Formula, Symmetry, System, Theory, Remark, Calculated energy band gap [eV], experimental value
AuIn, -, "(001)-oriented slab, thickness ≈ 13 Å, Pd substituted for the outermost In", HISS+SOC, -, 0.0, -
Rb2TiBr6, Fm-3m, -, PBEsol, -, 1.4, -
MgAu2GeSe4, No. 121, -, PBEsol0, -, 0.6, -
Ni(HSeO3)2·4H2O, C2/c, -, HSE06, -, 5.8, -
C20H16Br2, No. 2, -, r²SCAN+rVV10, -, 3.2, -
CdZn3S3Se, R3m, -, AM05, -, 1.3, -
La2Zn2I, No. 187, -, v2-sregTM, -, 0.0, -
LaMg2Ag4, No. 139, -, r2SCAN, -, 0.0, -
TeSeBr, No. 63, -, HSE06, -, 0.0, -
SrCaBiSbO6, No. 16, -, HSE06, -, 3.2, -
ScSbSe3, No. 160, -, r2SCAN, -, 1.2, -
Sr6AsP2Cl3, No. 12, -, HSE06, -, 2.1, -
Na5LuW4O16, No. 88, -, HSE06, -, 6.1, -
Ba3Mo2O7, No. 139, -, r2SCAN, -, 0.2, -
C20H12F2N4O4, No. 15, +0.5% (100) biaxial strain, HSE06+D3(BJ), -, 2.5, -
KMnBiCl6, No. 149, -, r²SCAN0, -, 5.7, -
ScPdAg, No. 63, applied [010]–[100] shear of +4.5%, HSE06, -, 0.0, -
TaNb2O5, Pm-3n, -, r2SCAN, -, 0.0, -
Ge6SeS5, No. 8, -, HSE06, -, 0.4, -
LaRu2As2, No. 129, -, r2SCAN, -, 0.0, "LaRu2As2 (I4/mmm): band gap = 0 eV (a metal, no gap)"
ordered FeCu2Se0.5S1.5, No. 8, -, HSE06, "doubtful: the run may have ended in a false, metastable or unconverged electronic or spin state", 0.0, -
ordered Hg0.5Zn0.5O, No. 33, -, HSE06, -, 2.6, -
MnRh2O4, No. 227, -, HSE06, -, 2.7, -
Li2DyErS4, No. 10, -, HSE06, 4f levels left out, 2.9, -